In the lab, VSb2O5 (Pnma) shows a density of 5.26 g/cm³ (stibivanite-2O, calculated from X-ray cell). According to r2SCAN+U, VSb2O5 [Pnma] has a ΔE_hull of 15 meV per atom, a crystallographic density Dx of 5.16 g/cm³ and a ΔHf (incl. SOC) of -1.858 eV/atom.
At the DFT-r2SCAN level, Sc2O2S [P-3m1] shows a shear elastic modulus of 80.4 GPa, an elastic modulus of 204 GPa, a Poisson's ratio ν of 0.27, a crystallographic density Dx of 3.78 g/cm³, a hydrostatic bulk modulus of 149 GPa and a universal anisotropy index A^U of 0.32.
At the r2SCAN with HSE06 band edges level, substitutional Ge on the P site in yttrium phosphide (YP₅) [No. 11] (4f site at (0.38, 0.59, 0.05)) shows a (-/0) CTL above the VBM of 0.05 eV and a (-/0) CTL below the CBM of 0.65 eV.
According to r2SCAN+rVV10, C₇H₇CeN₂O₈ [No. 2] has a formation enthalpy of -1.01 eV/atom.
According to DFT-r2SCAN, the La-Pt-Au compound LaPt₂Au₃ [No. 44] has an absorption cross section per unit volume of a small sphere in water from 400 to 700 nm of 13 μm²/μm³ and an absorption cross section per unit volume of a small sphere in water from 700 to 1350 nm of 3.3 μm²/μm³.
At the DFT-r2SCAN level, the Mo-Zn compound Mo₂Zn [No. 164] (lattice parameters set to Mo₂Al values) shows a computed band gap of 0.00 eV.
At the DFT-r2SCAN level, Nd3Ni4As4 [Immm] shows a bulk modulus B0 of 114 GPa.
According to DFT-HSE06, AgCa₂O₆Sb [No. 11] has a computed min. direct gap of 1.78 eV, a computed band gap with SOC of 1.76 eV and a computed smallest direct gap including spin–orbit coupling (SOC) of 1.79 eV.
According to DFT-r2SCAN, silver niobium sulfide (AgNbS₃) [No. 63] (T/K = 300) has a v_median of heat carriers along the axis of largest κ of 2.1 km/s and a median relaxation time τ of the heat carriers in the direction of maximum thermal conductivity of 3.8 ps.
According to r2SCAN+U, Na3Ni2OsO6 [C2/m] has a ΔE_hull of 0.0 meV per atom, a crystallographic density Dx of 6.17 g/cm³ and a ΔHf (incl. SOC) of -1.552 eV/atom.
At the DFT-r2SCAN level, Mg2Pd3Hg [Cmmm] shows an imaginary part of the interband dielectric function at 0.5 eV of 83, an imaginary part of the interband dielectric function at 0.75 eV of 43, an imaginary part of the interband dielectric function at 1 eV of 26, an imaginary part of the interband dielectric function at 1.25 eV of 19, an imaginary part of the interband dielectric function at 1.5 eV of 16 and an imaginary part of the interband dielectric function at 2 eV of 9.8.
When unstrained TiRhAs (Pnma) is measured, the volume is 14.88 Å³/atom (diffraction). According to DFT-PBEsol, titanium rhodium arsenide (TiRhAs) [No. 216] (under uniaxial strain of -1% in the [111] direction) has a mean atomic volume of 16.4 Å^3/atom.